When the sodium molybdenum oxide NaMo2O4 in P21/m is calculated with r2SCAN+rVV10, the shear modulus of elasticity is 51.7 GPa and the E is 134 GPa.
We ran r2SCAN on aluminium in Fm-3m (-0.5% uniaxial strain along [110]) and found that its mean atomic volume is 15.9 Å^3/atom. As measured, unstrained Al (Fm-3m) has a volume of 16.60 Å³/atom (diffraction).
When the magnesium zinc oxide MgZnO2 in P-6m2 is calculated with PBEsol, the wavenumber of the lowest-lying optical phonon at the Brillouin zone centre (negative if imaginary) is 197.2 cm^-1, the direction-averaged lattice contribution to the thermal conductivity at room temperature is 28.32 W/m·K, the 300 K lattice thermal conductivity (LTC) transverse to the c axis is 22.86 W/m·K, the lattice thermal conductivity parallel to c (300 K) is 39.22 W/m·K and the isotopically pure lattice thermal conductivity κ_pure at room temperature, averaged over x, y and z is 29.38 W/m·K.
We ran PBEsol on the strontium magnesium antimonide SrMg2Sb2 in C2/m and found that its mean atomic volume is 29.7 Å^3/atom. Experiment gives SrMg2Sb2 (P-3m1) a volume of 29.96 Å³/atom (diffraction).
When Al2(CN2)3 in C2/m is calculated with HSE06, the computed lowest direct bandgap is 4.21 eV.
We ran r2SCAN on TaGeSi in P4/nmm (on the lattice of WGeSi) and found that its computed band gap is 0.00 eV. Experimentally, unstrained TaGeSi (phase not stated) has a band gap of 0 eV (metallic, no gap).
When K2NaBi intermetallic in Fm-3m is calculated with r2SCAN+rVV10, the ΔE_f is -0.40 eV/atom.
We ran r2SCAN+D4 on sulfuric anhydride in P21/c and found that its density is 2.56 g/cm3 and its energy relative to competing phases is -173 meV atom⁻¹. When it is measured, the density is 2.42 g/cm³ (asbestos-like form).
We ran VASP (PBEsol) on CdTe–ZnTe alloy (50% ZnTe) doped with Li to 10^20.7 cm⁻³ and grown at 1000 °C at anion share 1 (remark: in holes, at the solubility limit) and found that its doping limit in cm⁻³ (log10) is 20.35.
When GdPb3 intermetallic in Pm-3m is calculated with r2SCAN, the maximum local magnetic moment is 7.18 μ_B, the μ_0M_s is 0.00 T, the magnitude of the spin polarisation of the Fermi-level density of states is 0.0 % and the energetic preference for ferromagnetism over the lowest-lying alternative ordering is -19 meV per magnetic atom.
When the barium platinum germanide BaPt2Ge2 in P4/nmm is calculated with r2SCAN+rVV10, the magnetic moment is 0.00 μB/atom.
We ran r2SCAN on YbAu2In in Fm-3m and found that its intraband plasma energy at the r2SCAN level is 5.62 eV, its r2SCAN square-wire resistivity ρ (w = 8 nm, T = 300 K) is 27.6 μΩ·cm, its ρ_ph(77 K) from Ziman's formula with r2SCAN is 4.11 μΩ·cm, its r2SCAN relative temperature coefficient of the electron-phonon resistivity, d(ln ρ)/dT, at room temperature is 0.34 % per K, its Drude scattering time τ at room temperature is 8.9 fs and its ratio of the largest to the smallest principal resistivity calculated with r2SCAN is 1.
When the nickel vanadium nitride NiV2N2 in I4/mmm is calculated with r2SCAN, the density is 6.56 g/cm3, the energy relative to competing phases is 175 meV atom⁻¹, the atomisation energy per atom is 5.62 eV/atom and the D(E_F) is 0.49 per eV per atom.
We ran LDA on wurtzite magnesium sulphide in P63mc and found that its direction-averaged hole mass m_h (harmonic mean) is 0.664 mₑ.
We ran r2SCAN on Ti2FeOs intermetallic in Fm-3m and found that its density is 10.30 g/cm3, its energy relative to competing phases is 5 meV atom⁻¹, its atomisation energy per atom is 6.05 eV/atom and its D(E_F) is 0.18 per eV per atom.
When PbSiGe2 in P-4m2 is calculated with LDA, the bulk modulus K is 61 GPa.